How well do first-principles methods describe ahrensite (Fe2SiO4)?

### Heat capacity at 300 K
| source | value | notes |
|---|---|---|
| r²SCAN+U, quasi-harmonic to first order, at constant pressure, with the electrons' part, if any | 127.4 J/(K mol Fe2SiO4) | calculated |
| experiment | 130.2 J/(mol K) | heat capacity, γ, 298 K |
| experiment | 131.1 J/(mol K) | heat capacity, 298 K, PPMS relaxation calorimetry |

### Formation energy
| source | value | notes |
|---|---|---|
| PBE+U | -2.198 eV/atom | calculated |
| r²SCAN+U | -2.187 eV/atom | calculated |
| DFT-PBE | -1.674 eV/atom | calculated |
| DFT-HSE06 | -2.145 eV/atom | calculated |
| DFT-PBEsol | -1.776 eV/atom | calculated |
| DFT-r2SCAN | -2.021 eV/atom | calculated |
| DFT (LDA) | -1.973 eV/atom | calculated |
| experiment | -1471.5 kJ/mol, or -2.1787 eV/atom | formation enthalpy, γ, spinel, 298 K, evaluated from phase equilibrium and calorimetric data |
| experiment | -351.9 kcal/mol, or -2.18 eV/atom | formation enthalpy, spinel |
| experiment | -350 kcal/mol, or -2.17 eV/atom | formation enthalpy, spinel, 298 K |

### Bulk modulus
| source | value | notes |
|---|---|---|
| r²SCAN+U | 200 GPa | calculated |
| experiment | 207 GPa | spinel (ringwoodite), anhydrous, K' fixed at 4.8 |
| experiment | 189 GPa | gamma (spinel), powder, X-ray diffraction in diamond anvil cell |
| experiment | 200 GPa | ringwoodite, isothermal, converted from adiabatic, ultrasonic |
| experiment | 197 GPa | spinel, static compression XRD |